DFT results

Calculations on MnNi4Sb (space group C2/m) with r2SCAN meta-GGA yield a shear elastic modulus of 67.3 GPa, a modulus of elasticity of 178 GPa, a Poisson's ratio σ of 0.32, a D_calc of 9.14 g cm⁻³, a bulk modulus (K) of 167 GPa and a universal elastic anisotropy (A_U) of 0.67.
Calculations on the (101) surface of CoNiGe (space group Pnma) with r2SCAN meta-GGA yield a workfunction of 4.61 eV.
Calculations on intermetallic Ni2IrPd (space group R-3m) with r2SCAN meta-GGA yield a magnetic moment per atom of 0.00 μB/atom.
Calculations on the calcium iridium platinum germanide Ca2Ir3PtGe4 (space group P-4m2) with r2SCAN meta-GGA yield an electron occupation of the 5d subshell per iridium atom of 8.2, a DOS-weighted average of E − E_F over occupied Ir 5d states of -3.09 eV, an electron occupation of the 5d subshell per platinum atom of 9.0, a DOS-weighted average of E − E_F over occupied Pt 5d states of -4.20 eV, an electron occupation of the 4s subshell per germanium atom of 1.5 and a DOS-weighted average of E − E_F over occupied Ge 4s states of -9.51 eV.
With r2SCAN+U, we obtain for ZnCoGeO4 (space group P4122) a root-mean-square displacement of Zn along one axis at 0 K of 0.040 Å, a root-mean-square displacement of Co along one axis at 0 K of 0.039 Å, a root-mean-square displacement of Ge along one axis at 0 K of 0.033 Å and a root-mean-square displacement of O along one axis at 0 K of 0.051 Å.
With r2SCAN meta-GGA, we obtain for the (10-11) surface of Nb3VSn2C2 (space group P3m1) (ending in Sn over Nb and C) a workfunction of 3.83 eV.
With HSE06 hybrid DFT, we obtain for wurtz-kesterite Li2ZnSnS4 an ε_∞ of 4.48, an optical index n of 2.12, a linear birefringence of 0.046, an optical reflectivity at photon energies below E_g of 0.128 and an electronic polarisability of 22.0 Å³ per formula unit.
Calculations on antiperovskite Ca3AuN with MS-PBEl yield a cell volume per atom of 23.2 A^3/atom. In experiments on it, the volume is 22.42 Å³/atom (diffraction).
With HSE06 hybrid DFT, we obtain for niobium on the aluminum site in glassy aluminum-silicon-oxygen (25 at.% Al, 12.5 at.% Si and 62.5 at.% O) (remark: this method missed its lab check; a learned potential made the glass; HSE06 spreads holes too much in silica; only 3 of 6 sites gave a value; often inside a band) a site-to-site standard deviation of the vertical transition level (0 → -1) relative to the valence band maximum of 0.20 eV.
Calculations on the barium zirconium nitride BaZr4N6 (space group Cmcm) with r2SCAN meta-GGA yield an energy separation between the two highest valence bands of 0.00 eV.
With r2SCAN meta-GGA, we obtain for the barium strontium hafnium selenide Ba3SrHf2Se8 (space group C2) a static relative permittivity of 10.1.
With r2SCAN meta-GGA, we obtain for the thorium vanadium boride ThVB4 (space group Cmmm) an abs. cross section per particle volume (small sphere in water, 400–700 nm) of 11 μm²/μm³ and an abs. cross section per particle volume (small sphere in water, 700–1350 nm) of 4.8 μm²/μm³.